Calculated properties

monoclinic Al₂GeSiO₇ (Cm, No. 8), (010)-oriented surface, 3.9 Å slab by HSE06@PBE -> theoretical Eg (direct) 2.953 eV
hexagonal SrCuSi (P6̄m2, No. 187) by r²SCAN -> theoretical density 4.39 g/cm^3, energy of cohesion 3.83 eV per atom, DOS(EF) 0.50 per eV per atom
tetragonal Rb₂SeCl₄ (P4/mmm, No. 123) by r²SCAN+rVV10 -> electron DOS mass 1.75 m_0, minimum directional electron effective mass 0.58 m_0, electron effective mass in the heaviest direction 4.63 m_0, splitting between the lowest and next conduction bands at the conduction band minimum 0.91 eV, density of states effective mass of holes mdh 6.06 m_0, minimum eigenvalue of the hole effective-mass tensor 0.95 m_0
tetragonal Ra₂IrH₄ (I4/mmm, No. 139) by GGA-PBEsol -> resistivity of a square wire of width 8 nm at 300 K 35.4 micro-ohm cm
hexagonal LuPtSi (P6̄m2, No. 187) by GGA-PBEsol -> average volume per atom 17.8 Å³ per atom
Cs2CoO3 (Cmce) by r²SCAN+U -> ΔE for O₂ release 2.53 eV per molecule, weight fraction released as O₂ in the first step 2.1 %
monoclinic Sm₂Rh₁₅ (C2/m, No. 12) by GGA-PBE -> average volume per atom 16.1 Å³ per atom
trigonal HgPbBi (P3m1, No. 156) by LDA -> magnetic moment 0.00 μB/atom
KTbSe4 (P4/nbm) by GGA-PBE -> theoretical density 5.14 g/cm^3, decomposition energy (negative if stable) 11 meV per atom
B4As3N (P-43m) by r²SCAN -> average volume per atom 11.5 Å³ per atom
hexagonal gallium(II) sulfide by r²SCAN (remark: without LO-TO splitting) -> top zone-centre optical mode 362 cm-1 [lab value: highest zone-centre phonon = 359 cm⁻¹ (layered hexagonal, Raman spectroscopy)]
zinc-blende aluminum phosphide (F4̄3m, No. 216) by PBEsol on HSE06 bands + spin-orbit coupling -> 300 K electron mobility averaged over x, y and z 518.0 cm² V⁻¹ s⁻¹, directionally averaged electron mobility in the plane of the applied strain at T = 300 K 518.0 cm² V⁻¹ s⁻¹, out-of-plane component of the electron mobility μn under in-plane strain (300 K) 518.0 cm² V⁻¹ s⁻¹, 300 K hole mobility μp, avg. over crystal directions 97.24 cm² V⁻¹ s⁻¹, in-plane averaged hole mobility μh (strained plane, T = 300 K) 97.24 cm² V⁻¹ s⁻¹, μh (300 K, perpendicular to the strained plane) 97.24 cm² V⁻¹ s⁻¹ [lab value: electron mobility = 80 cm²/(V s) (zincblende, 300 K, high-purity)]
hexagonal NaLaCu₂Sb₂ (P6̄m2, No. 187) by GGA-PBEsol -> ω_log 10.3 meV, electron–phonon coupling constant times mean square phonon energy 39 meV²
rhombohedral TlPt₂S₃ (R3̄m, No. 166) by DD-r²SCANH with spin-orbit coupling -> smallest vertical gap relative to the band gap Eg, both from DD-r2SCANH 0.00 eV
WSSe (P-3m1), sheet, 4 layers by PBE+D3(BJ) -> energy of cleavage 0.62 J/m^2
trigonal Fe₄BeP (P3̄m1, No. 164) by r²SCAN -> theoretical density 6.69 g/cm^3, decomposition energy (negative if stable) 152 meV per atom, energy of cohesion 4.39 eV per atom, DOS(EF) 0.49 per eV per atom